First-principles data

DFT (r2SCAN) predicts that orthorhombic Ta3O7F in Cmm2 has an E_form of -3.16 eV atom⁻¹.
DFT (r2SCAN) predicts that CuMgGeO4 in Imma has a maximum local magnetic moment of 0.68 μ_B, a magnetization of 0.00 T and an energy gain of the FM state over the most stable alternative spin configuration of -6 meV per magnetic atom.
DFT (r2SCAN) predicts that orthorhombic CuCoSCl in I2_12_12_1 has a theoretical Eg of 1.03 eV.
HSE06, of the electrons alone, at long wavelengths gives rhombohedral Ba2BiSbO6 in R-3 a n_max − n_min of 0.029 and an optical refractive index of 2.150.
r²SCAN+D4 gives monoclinic LaIO4 in Pc a theoretical Eg of 2.48 eV.
isotropic Eliashberg theory in PBEsol predicts that tetragonal Lu2AuN2 in I4/mmm has an isotropic Eliashberg Tc of 0.0 K.
HSE (25% exact exchange in Si, 33% in Ge) defect energies with mass action gives gallium-doped germanium grown at 600 °C with a dopant concentration of 10^20.18 cm⁻³ a common logarithm of the number of holes per cubic centimeter of 20.18 and a thermodynamic supersaturation of -0.170 eV.
DFT (r2SCAN) gives monoclinic Ag2CO3 a mass per unit volume of 6.10 g/cm³, an energy relative to competing phases of -83 meV atom⁻¹ and an atomization energy per atom of 4.50 eV atom⁻¹. When it is measured, the density is 6.1 g/cm³.
DFT-PBEsol gives A15 Mo3Al (at 6 GPa) an electron-phonon mass enhancement parameter λ of 0.274 and an electronic mean free path ℓ at room temperature of 8.952 nm.
PBEsol, quasi-harmonic to first order gives hexagonal AcC6 in P6/mmm an orientationally averaged linear TEC α at room temperature (GGA-PBEsol) of 3.7 ×10⁻⁶ K⁻¹, an average linear thermal expansion coefficient from 300 to 1000 K calculated with PBEsol of 4.8 ×10⁻⁶ K⁻¹, a thermodynamic Gruneisen parameter γth from PBEsol at room temperature of 0.93 and a PBEsol temperature derivative of pressure at constant volume at room temperature of 1.58 MPa/K.
DFT-PBEsol predicts that hexagonal MgS in P6_3mc has a lowest optical-branch frequency at the BZ center (negative for an imaginary mode) of 59.65 cm-1, an average lattice thermal conductivity at room temperature of 23.21 W m-1 K-1, a κL (⊥ c, 300 K) of 24.24 W m-1 K-1, a c-axis phonon thermal conductivity κph at room temperature of 21.15 W m-1 K-1 and an average lattice thermal conductivity of the isotopically pure crystal at room temperature of 24.13 W m-1 K-1.
DFT-PBE gives CaSm3H6 in R-3m (remark: 4f moments left out) a net magnetic moment μ of 0.00 Bohr magnetons per atom.
DFT-PBE gives tetragonal Ba3CrTe4Br in I4/mcm a mass per unit volume of 5.34 g/cm³, an energy relative to competing phases of 117 meV atom⁻¹ and an atomization energy per atom of 3.64 eV atom⁻¹.
DFT (r2SCAN) gives rhombohedral CdTeF6 in R-3 a net magnetic moment μ of 0.00 Bohr magnetons per atom.
DFT (r2SCAN) predicts that Zr3Mo3BP2 in P-62m has a mass per unit volume of 7.58 g/cm³, an energy relative to competing phases of 62 meV atom⁻¹, an atomization energy per atom of 6.07 eV atom⁻¹ and a Fermi-level density of states of 0.78 per eV per atom.
HSE06@PBE gives trigonal Al3B5N6P2 in P3m1 a theoretical Eg of 0.56 eV.
PBE+D3(BJ) predicts that monoclinic ScTaCl8 in P2 (+1% biaxial strain in the (001) plane) has a static dielectric constant ε0 of 6.5.
DFT (r2SCAN) predicts that monoclinic Rb3Cu8Se6 in C2/m has an atomic volume of 21.2 Å3/atom. Measurements on Rb3Cu8Se6 (C2/m) find a volume of 21.53 Å³/atom (diffraction).
hybrid DFT (HSE06) predicts that skutterudite CoAs3 in Im-3 has a theoretical min. direct gap of 0.69 eV. In the lab, CoAs3 (Im-3) shows a band gap of 0.25 eV (skutterudite, approximate).
HSE (33% exact exchange) defect energies in mass action predicts that a crystal of GaAs with magnesium doping of 10^17.3 per cm³, thermally annealed at 600 °C following 770 °C growth at anion share 0.37 under hydrogen at 10^−4 bar has a common logarithm of the number of holes per cubic centimeter of 17.27 and a thermodynamic supersaturation of -0.516 eV.
BLYP gives IrO2 in P42/mnm (+2.4% biaxial strain in the (001) plane, other dimensions held) a D(E) averaged from about 0.2 eV below to about 0.2 eV above EF of 0.610 states/eV per atom, an E_strained − E_unstrained of 18.52 meV atom⁻¹ and a mean in-plane stress σ∥ (positive = tensile) of 10.70 GPa.
r²SCAN+rVV10 predicts that monoclinic Li11Ta3O9F4 in Cm has an atomic volume of 9.1 Å3/atom.
DFT-PBE predicts that bcc V has a D(E) averaged from about 0.2 eV below to about 0.2 eV above EF of 1.798 states/eV per atom, a Fermi velocity averaged over the Fermi surface of 3.897 10⁵ m/s, a directionally averaged bare plasma frequency of 8.064 eV and a ρ × λ (directional average) of 3.495 10⁻¹⁶ Ω m². As measured, it has a plasma energy of 4.92 eV (from infrared Drude fit, optical).
r²SCAN+rVV10 gives PbGa2Te4 in I-4 a net magnetic moment μ of 0.00 Bohr magnetons per atom.
DFT-PBEsol predicts that perovskite CsCdF3 has a theoretical lowest direct band-gap energy E_dir of 4.335 eV.
DFT-PBE predicts that tetragonal GaYN2 in P-4m2 has an elastic stiffness c13 of 114.0 GPa, an elastic stiffness c33 of 166.1 GPa, an elastic stiffness c44 of 32.70 GPa, a Hill-averaged Poisson ratio of 0.378, a vL (polycrystal) of 5.904 km s⁻¹ and a vt (polycrystal) of 2.616 km s⁻¹.
r²SCAN+D4 predicts that orthorhombic Nb2O4(TeO3) in P2_12_12_1 (remark: without LO-TO splitting) has a highest phonon wavenumber at q = 0 (without LO–TO splitting) of 931 cm-1.
r²SCAN+rVV10 gives tetragonal NaLiZnTe2 in I-4m2 a minimum optical vibrational frequency of 39 cm-1, a maximum phonon frequency ω_max at Γ (with NAC) of 356 cm-1 and a Na vibrational wavenumber (in phase with its own images) of 71 cm-1.
r²SCAN+rVV10 gives rhombohedral Mg3Mn4O8 in R-3m an atomic volume of 10.3 Å3/atom.
DFT (LDA) predicts that the (111) surface of bcc Fe (9.8 Å film) has a net magnetic moment μ of 2.38 Bohr magnetons per atom.
DFT-PBEsol gives tetragonal TiTa2NbN4 in I-4m2 an E_form of -1.32 eV atom⁻¹.
r²SCAN+rVV10 predicts that RbSbAs in C2/m has a mass per unit volume of 4.46 g/cm³, an energy relative to competing phases of 17 meV atom⁻¹ and an atomization energy per atom of 2.65 eV atom⁻¹.